First-principles data

Within r²SCAN+rVV10, monoclinic RbLiGeBr4 (space group P21/m) is found to have an energy above hull of 50 meV/atom, a cohesive energy of 3.07 eV/atom and a density of 3.76 g/cm³. Within r²SCAN+rVV10, monoclinic FrHBrCl (space group Pm) is found to have a hole mass (at 16° from [101]) of 1.4 m_e, a hole mass (along b) of 3.9 m_e and a hole mass (at 16° from [10−1]) of 6.9 m_e. triclinic HgGeS3 (space group P-1) was studied in r²SCAN+rVV10, where its volume equals 23.8 Å³ per atom. Within r2SCAN, orthorhombic Sc5HfZn6 (space group Cmmm) is found to have a states at the Fermi level per eV per atom of its element (Sc 3d) of 1.08, a states at the Fermi level per eV per atom of its element (Hf 5d) of 1.15 and a states at the Fermi level per eV per atom of its element (Zn 3d) of 0.019. monoclinic YAgSeS (space group P21) was studied in r²SCAN shifted to the HSE06 gap, where its theoretical onset above band gap equals 0.58 eV, its onset of direct absorption at 10 per μm equals 3.11 eV, its direct absorption at 589 nm equals 0.058 per μm and its efficiency of an ideal solar cell 0.5 μm thick by direct absorption equals 9.5 %. Within r2SCAN, monoclinic Pt6Al3Ge2Si (space group P21) is found to have a bulk modulus of 166 GPa. Within r2SCAN, monoclinic In3AlP3As (space group Cm) is found to have a hole mass (harmonic mean over directions) of 0.215 m_e. Within r2SCAN, tetragonal Ni4Rh5 (space group I4/mmm) is found to have a colour CIELAB (L*) of 88, a colour CIELAB (a*) of -1, a colour CIELAB (b*) of 2 and a colour CIELAB (C*) of 2. Within r2SCAN, trigonal CrFe2 (space group P-3m1) is found to have a site moments (Cr) of -0.75 μB and a site moments (Fe) of 2.55 μB. Within HSE06, Cu3SbS4 (space group Pmn21) is found to have a theoretical least direct gap of 0.48 eV, a theoretical band gap with spin-orbit coupling of 0.48 eV and a theoretical least direct gap with spin-orbit coupling of 0.48 eV. As measured, Cu3SbS4 (famatinite, I-42m) has a band gap of 0.74 eV (298 K). Within r2SCAN, Ir3Ga2B (space group Pmm2) is found to have a plasma frequency of 5.34 eV, a rms Fermi velocity of 7.71 ×10⁵ m/s, a resistivity times mean free path of 13.7 ×10⁻¹⁶ Ω m², a lowest plasma frequency of 4.60 eV, a highest plasma frequency of 5.79 eV and a resistivity times mean free path along best axis of 11.6 ×10⁻¹⁶ Ω m². The neutral Te vacancy in Chevrel-phase Mo3Te4 (Te-rich growth conditions, 6c site at fractional coordinates (0, 0, 0.21)) was studied in r2SCAN, where its unrelaxed formation energy equals 2.43 eV and its change of net moment equals 0.0 μB. tetragonal K2IF (space group P4/nmm) was studied in r²SCAN shifted to the HSE06 gap+SOC, where its onset of direct absorption at 1 per μm equals 5.17 eV, its theoretical onset above band gap equals 0.04 eV, its onset of direct absorption at 10 per μm equals 5.95 eV, its direct absorption at 589 nm equals 0.00 per μm and its efficiency of an ideal solar cell 0.5 μm thick by direct absorption equals 0.0 %. Within r2SCAN, Zn5MnPt6 (space group Immm) (remark: not the ground state) is found to have a longitudinal speed of sound in a polycrystal of 4.381 km/s, a transverse speed of sound in a polycrystal of 2.184 km/s and an elastic Debye temperature of 300.8 K. rhombohedral FeAuF6 (space group R-3) (ε_biax = +1.6% in the (10-10) plane) was studied in PBEsol, where its largest spin moment on one atom equals 3.468 μB, its energy relative to the unstrained cell equals 1.135 meV/atom and its mean in-plane stress, positive in tension equals 0.773 GPa. orthorhombic La3BiO7 (space group Cmcm) was studied in r2SCAN, where its bulk modulus equals 135 GPa. Within r2SCAN, trigonal PbSi7 (space group P3m1) (remark: doubtful; metallic, and in good metals electrons carry most of the heat; the lattice part leaves out scattering by electrons, so may be too high) is found to have a lattice thermal conductivity along the c axis at 300 K of 8.930 W/(m K). Within r²SCAN with HSE06 band edges, the F self-interstitial in tetragonal yttrium oxyfluoride (space group P4/nmm) (remark: further charges may be stable) is found to have a transition level above valence band (+1/-1) of 0.18 eV and a transition level below conduction band (+1/-1) of 6.46 eV. Within r2SCAN, Ag2SeO4 (space group Fddd) is found to have an electron Frohlich coupling of 2.23, an electron polaron binding of 63 meV, an electron polaron mass of 0.55 m_e and a mean longitudinal polar phonon of 27 meV. A neutral Si-on-C antisite in Sc2Cr2CSi2 (space group C2/m) (28-atom cell) was studied in r2SCAN, where its largest shift of a host atom equals 0.265 Å. tetragonal La2RuOsP2O2 (space group P-4m2) was studied in r2SCAN, where its states at the Fermi level equals 0.20 per eV per atom. cubic Bi3ScO6 (space group Ia-3) was studied in HSE06, where its theoretical least direct gap equals 3.29 eV. Within r²SCAN+U and HSE06, Mn2(PO4)Cl (space group Pna21) is found to have a largest shear thickness coupling k2 of 6.3 %, a largest clamped film e31f of 0.58 C/m² and a largest harvesting figure of 4.3 GPa. the (101) triclinic Li8Sn11RuBr32 surface (space group P1) was studied in r2SCAN (remark: perhaps lowered by a distortion), where its surface energy equals 0.10 J/m². orthorhombic sodium niobate (NaNbO3) (space group Pna21) was studied in r2SCAN, where its mean Bader charge (Na) equals 0.89 e, its mean Bader charge (Nb) equals 2.88 e and its mean Bader charge (O) equals -1.26 e. Ruddlesden-Popper Ba2ZrO4 was studied in r²SCAN+SOC, where its volume equals 16.9 Å³ per atom. Experiment gives it a volume of 17.16 Å³/atom (diffraction). Within TM, the (110) orthorhombic GaAlNAs surface (space group P2221) (film 10.7 angstroms in thickness) is found to have a surface electron affinity of 4.68 eV. monoclinic cyanuric chloride (C3N3Cl3) (space group C2/c) was studied in r²SCAN+rVV10, where its hole mass (along a) equals 1.2 m_e, its hole mass (along b) equals 2.0 m_e and its hole mass (normal to the ab plane) equals 43 m_e. triclinic niobium(V) oxide (Nb2O5) (space group P-1) (P = 16 GPa) was studied in r²SCAN+rVV10, where its theoretical band gap equals 2.63 eV. In the lab, Nb2O5 (phase not stated) at ambient pressure shows a band gap of 3.48 eV. monoclinic CaMnSi2O6 (space group C2/c) (calculated at 300 K) was studied in r²SCAN+U, where its cubic forces at classical thermal displacements percent of harmonic equals 14, its four phonon percent of heat carrying phonons scattering equals 10 and its tunnelling percent of conductivity equals 10. rhombohedral RaSnF6 (space group R-3) was studied in r2SCAN, where its static dielectric constant equals 8.0. orthorhombic HgZnSe2 (space group Pna21) was studied in HSE06+SOC, where its undoped conductivity over relaxation time (a, 600 K) equals 0.00027 ×10¹⁸ per Ω m s, its undoped conductivity over relaxation time (a, 900 K) equals 0.011 ×10¹⁸ per Ω m s, its undoped conductivity over relaxation time (b, 900 K) equals 0.012 ×10¹⁸ per Ω m s, its undoped conductivity over relaxation time (c, 600 K) equals 0.00030 ×10¹⁸ per Ω m s and its undoped conductivity over relaxation time (c, 900 K) equals 0.013 ×10¹⁸ per Ω m s.